At the r2SCAN meta-GGA level, AgPdF₃ (Pm3̄m) shows a calculated Eg (direct) of 0.92 eV.
At the PBE+D3(BJ) level, Be₂Br₃Cl (Cm) shows a static relative permittivity of 3.9.
As measured, NaBa4B3N6 (Im-3m) has a volume of 17.72 Å³/atom (diffraction). At the r2SCAN meta-GGA level, NaBa₄B₃N₆ (Im3̄m) shows a V/N of 17.7 Å3/atom.
According to PBE+D3(BJ), a 2D slab of BiSbSe₂Te (R3m) (1L) has a cleavage energy of 0.43 J m-2.
At the DFT (PBEsol) level, B2 rhodium aluminide (Pm3̄m) shows an elastic stiffness c44 of 120.3 GPa, a Poisson's ratio (Voigt–Reuss–Hill average) of 0.297, a polycrystalline longitudinal sound velocity of 6.500 km/s, an aggregate shear-wave velocity VS of 3.495 km/s and a ΘD (elastic) of 492.5 K.
At the DFT (PBEsol) level, BaSr2Hg3 (P-3m1) shows a density of 8.023 g/cm³, an avg. NN distance rNN of 3.392 Å, a lattice parameter a of 5.638 Å, a unit cell dimension c of 6.874 Å, a mean Sr–neighbor distance (8 nearest neighbors) of 3.441 Å and a mean Ba–neighbor distance (8 nearest neighbors) of 3.461 Å.
According to r2SCAN meta-GGA, HfSiC₂ (R3m) (biaxially strained by +1.2% in the (0001) plane) (remark: doubtful) has a hole effective mass (harmonic mean over directions) of 1.086 m0.
According to r2SCAN meta-GGA, Ta₃Nb₄B₂C₆ (P3̄m1) has a density of 10.35 g/cm³, an E_hull (compound itself excluded from the hull) of 23 meV atom⁻¹, a cohesion energy of 7.86 eV per atom and a density of states at the Fermi level of 0.36 per eV per atom.
At the isotropic Eliashberg theory in PBEsol level, RhGaGe (F4̄3m) shows a superconducting transition temperature from isotropic Eliashberg theory of 10.2 K.
At the anisotropic Eliashberg theory in PBEsol level, LuSn₂ (Cmcm) shows an anisotropic Eliashberg Tc of 0.3 K.
According to DFT (PBE), InAlN2 (R3m) (+3% biaxial strain in the (0001) plane, other dimensions held) has an electron band mass of 0.11 m0.
At the Boltzmann equation in PET-MAD, on a structure that the potential relaxed and DFT didn't level, K2TlAs2 (Pnma) (temperature: 300) shows a Tr(κL)/3 at 300 K (BTE, ML interatomic potential) of 0.35 W m-1 K-1, a maximum directional lattice thermal conductivity κ_lat at T = 300 K (BTE with MLIP force constants) of 0.41 W m-1 K-1, a smallest eigenvalue of κ_lat (ML potential, phonon BTE, T = 300 K) of 0.31 W m-1 K-1, a lattice thermal conductivity anisotropy ratio κ_max/κ_min at 300 K (BTE, machine-learned potential) of 1.31, a directionally averaged lattice thermal conductivity κL of the isotopically pure crystal at 300 K from the phonon BTE with an ML potential of 0.35 W m-1 K-1 and an avg. phonon linewidth/frequency (300 K, BTE, ML potential) of 4.8 %.